DFT results

At the r²SCAN+rVV10 level, CsKNpS3 (C2/c) shows a magnetisation μ<sub>0M</sub> of 0.17 T. At the TM level, dititanium nitride (Ti<sub>2</sub>N) (#194) shows a cell volume per atom of 12 A^3/atom. Experimentally, Ti2N (I41/amd) has a volume of 12.58 Å³/atom (diffraction). At the r²SCAN+rVV10 level, La4Te3 (I-43d) shows a spectral position of the reflectivity minimum of 400 nm and a reflectivity at the dip of 18 %. According to r²SCAN+rVV10, a WB<sub>2</sub>(0001)/Mg<sub>2</sub>GeO<sub>4</sub>(111) stack has a minimum distance across the interface d<sub>min</sub> of 2.03 Å and an interface dipole potential of -1.01 eV. At the r²SCAN level, La5Ga4 (C2/m) shows a bare intraband plasma frequency ħω_p of 1.96 eV, a smallest eigenvalue of the unscreened plasma frequency tensor of 1.53 eV, an energy of the lowest plasmon mode of 12.23 eV, a quasi-static Q<sub>LSPR</sub> (−ε<sub>1</sub>/ε<sub>2</sub>) at 633 nm of 0.15, an opaque-surface solar absorptance α<sub>sol</sub> of 41 % and a visible light transmittance of a 10 nm film of 23 %. According to HSE, NaHHfF<sub>6</sub> (#1) has a cell volume per atom of 14 A^3/atom. At the r²SCAN level, NaCe3GeS7 (P63) (at 300 K) shows a wavenumber below which modes carry 50% of the heat in a polycrystal with 100 nm grains of 44 cm⁻¹ and a wavenumber below which modes carry 90% of the heat in a polycrystal with 100 nm grains of 125 cm⁻¹. According to r²SCAN, Th<sub>7</sub>Ir<sub>3</sub> (#186) has an average Bader charge of Th of 0.97 e and an average Bader charge of Ir of -2.27 e. At the evGW0@r²SCAN level, GaAl<sub>4</sub>As<sub>4</sub>Sb (#44) (on the lattice of InAl4As4Sb) shows a calculated energy gap of 1.8 eV. At the r²SCAN level, the CuSbSe(0 1 1) surface (#62) shows a surface energy per unit area of 0.4 J m⁻². According to r²SCAN, Au<sub>12</sub>Ge (#204) has a plasma energy of 5.07 eV, an rms electron group velocity at E<sub>F</sub> of 7.08 ×10⁵ m/s and a ρ·λ of 14.3 ×10⁻¹⁶ Ω m². At the r²SCAN+rVV10 level, Ca<sub>6</sub>Bi<sub>3</sub>P (#14) shows an average Bader volume of Ca of 16.9 Å^3, an average Bader volume of Bi of 63.9 Å^3 and an average Bader volume of P of 44.6 Å^3. According to r²SCAN, ZrFeZn4 (F-43m) has a principal EFG component V<sub>zz</sub> at the Zn site of -0.59 ×10²¹ V/m², a zinc electric field gradient (EFG) asymmetry parameter of 0.10, a Zn NQCC (absolute value) of 1.75 MHz and a highest pure quadrupole resonance frequency of zinc of 0.524 MHz. According to PET-OMat-S (machine-learned potential), MgHg3S2TeSe (Pm) has a G<sub>VRH</sub> of 13.95 GPa, a Young's modulus E in the Hill approximation of 37.68 GPa, a ν<sub>H</sub> of 0.350, a longitudinal wave speed c<sub>L</sub> in a polycrystal of 3.088 km/s, an isotropic aggregate V<sub>S</sub> of 1.482 km/s and a Debye temperature (elastic) of 160.9 K. At the r²SCAN level, Li<sub>2</sub>Sn(OH)<sub>6</sub>·2H<sub>2</sub>O (#14) shows a convex hull distance ΔE<sub>hull</sub> of 0.0 meV per atom, a cohesive energy per atom of 3.86 eV per atom, a density of 2.61 g cm⁻³ and a heat of formation with spin-orbit effects included of -1.358 eV per atom. According to r²SCAN, marcasite-type iron diselenide (at 600 K) has a lattice thermal conductivity of 14 W/mK, an isotopically pure lattice thermal conductivity of 15 W/mK, a phonon thermal conductivity for a grain size of 100 nm of 10 W/mK, a thermal diffusivity of the lattice of 5.6 mm²/s, a C<sub>V</sub> per unit volume of 2.46 MJ/(m³ K) and a heat-capacity-weighted phonon–phonon linewidth in per cent of frequency of 0.56. At the r²SCAN level, La8AuGa2 (C2/m) shows an average Bader charge of La of 0.70 e, an average Bader charge of Au of -2.05 e and an average Bader charge of Ga of -1.78 e. At the r²SCAN with spin–orbit coupling level, holes in Cd<sub>4</sub>ZnTe<sub>5</sub> (#160) (remark: The undoped crystal's own electrons and holes change the coefficient by 10 μV/K or more up to 10¹⁸ per cm³ at 900 K, and the second set's often at heavier doping and lower temperature too. Those values hang on the gap, and on giving electrons and holes the same relaxation time. r2SCAN usually makes a gap too narrow. HSE06 gives these bands a gap of 1.28 eV) shows a Seebeck coefficient at 300 K and a carrier concentration of 1e+18 cm⁻³ of 414 uV/K, a Seebeck coefficient at 300 K and a carrier concentration of 1e+19 cm⁻³ of 233 uV/K, a Seebeck coefficient at 300 K and a carrier concentration of 1e+20 cm⁻³ of 102 uV/K and a Seebeck coefficient at 300 K and a carrier concentration of 1e+21 cm⁻³ of 31 uV/K. According to r²SCAN+rVV10, Li<sub>2</sub>AgAsI<sub>6</sub> (#146) has a cell volume per atom of 31 A^3/atom. According to r²SCAN+SOC, the Sc<sub>5</sub>SeS<sub>5</sub>(0 1 0) surface (#2) (10.9 Å film) (remark: doubtful: it includes the strain energy of another functional's geometry) has a surface energy per unit area of 1.5 J m⁻². At the DD-RSH-CAM level, a vacant Zn site in ZnInAsTe (#160) (remark: further charges may be stable) shows a charge-state transition level (+2/-2) referenced to the VBM of 0.23 eV and a charge-state transition level (+2/-2) under the CBM of 0.98 eV. According to Boltzmann equation in r²SCAN+rVV10, MgCdZn<sub>2</sub>Se<sub>4</sub> (#121) has a coherence fraction κ<sub>C</sub>/(κ<sub>P</sub> + κ<sub>C</sub>) at 300 K from r2SCAN BTE calculations of 1.52 %, a ratio of κ<sub>L</sub> in the most conductive direction to that in the least conductive at 300 K (Boltzmann transport, r²SCAN) of 1.11, a smallest eigenvalue of the κ<sub>L</sub> tensor at 300 K (r2SCAN-BTE) of 6.58 W/mK, an average phonon broadening relative to mode frequency at 300 K from the BTE with the r2SCAN functional of 1.12 % and a r²SCAN+rVV10 κ<sub>l</sub>,avg at T = 300 K of 7.07 W/mK. According to r²SCAN+rVV10, Rb<sub>2</sub>HgZn<sub>2</sub>Cl<sub>6</sub> (#2) has a convex hull distance ΔE<sub>hull</sub> of 56 meV per atom, a cohesive energy per atom of 2.84 eV per atom, a density of 3.61 g cm⁻³ and a heat of formation with spin-orbit effects included of -1.591 eV per atom. According to HSE06 with spin–orbit coupling, holes in strontium bismuth tantalum oxide (SrBi<sub>2</sub>Ta<sub>2</sub>O<sub>9</sub>) (#36) has a Seebeck coefficient at 900 K and a carrier concentration of 1e+18 cm⁻³ of 839 uV/K, a Seebeck coefficient at 900 K and a carrier concentration of 1e+19 cm⁻³ of 641 uV/K, a Seebeck coefficient at 900 K and a carrier concentration of 1e+20 cm⁻³ of 442 uV/K and a Seebeck coefficient at 900 K and a carrier concentration of 1e+21 cm⁻³ of 243 uV/K. At the r²SCAN with spin–orbit coupling level, AgInGa4Te8 (C2) (remark: The undoped crystal's own electrons and holes change the coefficient by 10 μV/K or more up to 10¹⁸ per cm³ at 600 K and up to 10¹⁹ at 900 K, and the second set's often at heavier doping and lower temperature too. Those values, of which some even have their sign reversed, hang on the gap, and on giving electrons and holes the same relaxation time. r2SCAN usually makes a gap too narrow. HSE06 gives these bands a gap of 0.75 eV) shows an undoped electrical conductivity over relaxation time along the best-conducting direction at 300 K of 0.00031 ×10¹⁸ per Ω m s, an undoped electrical conductivity over relaxation time along the best-conducting direction at 600 K of 0.060 ×10¹⁸ per Ω m s, an undoped electrical conductivity over relaxation time along the best-conducting direction at 900 K of 0.47 ×10¹⁸ per Ω m s, an undoped electrical conductivity over relaxation time along the second principal axis at 300 K of 0.00027 ×10¹⁸ per Ω m s, an undoped electrical conductivity over relaxation time along the second principal axis at 600 K of 0.056 ×10¹⁸ per Ω m s and an undoped electrical conductivity over relaxation time along the second principal axis at 900 K of 0.45 ×10¹⁸ per Ω m s. According to HSE06 with spin–orbit coupling, electrons in AgPdO<sub>2</sub> (#10) has a Seebeck coefficient at 300 K and a carrier concentration of 1e+18 cm⁻³ of -547 uV/K, a Seebeck coefficient at 300 K and a carrier concentration of 1e+19 cm⁻³ of -350 uV/K, a Seebeck coefficient at 300 K and a carrier concentration of 1e+20 cm⁻³ of -160 uV/K and a Seebeck coefficient at 300 K and a carrier concentration of 1e+21 cm⁻³ of -41 uV/K. According to HSE, BaPbSn (#156) has a calculated direct gap E<sub>g</sub>^dir of 0.23 eV and a calculated electronic band gap E<sub>g</sub> with SOC included of 0.00 eV. At the r²SCAN level, ZnBe<sub>2</sub>Te<sub>3</sub> (#9) shows a percentage change in lattice constant a for a volume change of 1% of 0.33, a percentage b-axis strain at 1% volumetric strain of 0.33 and a percent change in lattice parameter c per 1% change in volume of 0.34. According to HSE, Ir<sub>2</sub>CoNiAl<sub>4</sub> (#99) has an electronic density of states near the Fermi level (within about 0.2 eV) of 0.161 states/eV per atom, a degree of spin polarisation around E<sub>F</sub> of -4.61 %, a G<sub>VRH</sub> of 130.2 GPa, a Young's modulus E in the Hill approximation of 321.6 GPa, a C<sub>11</sub> of 371.4 GPa and a C<sub>12</sub> of 123.0 GPa. At the r²SCAN+rVV10 level, Ti2CBi (Pmmn) shows a 400–700 nm absorption cross section per volume of a sphere in water in the small-particle limit of 12 μm²/μm³ and a 700–1350 nm absorption cross section per volume of a sphere in water in the small-particle limit of 5.3 μm²/μm³. According to r²SCAN+rVV10, CsK<sub>5</sub>At<sub>6</sub> (#12) has a 5p-projected electron count per Cs site in the occupied bands of 6.0, a centroid of the occupied Cs 5p PDOS (E<sub>VBM</sub> = 0) of -7.23 eV, a 3p-projected electron count per K site in the occupied bands of 6.0, a centroid of the occupied K 3p PDOS (E<sub>VBM</sub> = 0) of -12.70 eV, a 6p-projected electron count per At site in the occupied bands of 5.7 and a centroid of the occupied At 6p PDOS (E<sub>VBM</sub> = 0) of -0.60 eV. At the r²SCAN level, CaTe<sub>3</sub>O<sub>8</sub> (#15) shows an average on-site force constant of Ca of 114 N/m, an average on-site force constant of Te of 479 N/m and an average on-site force constant of O of 212 N/m.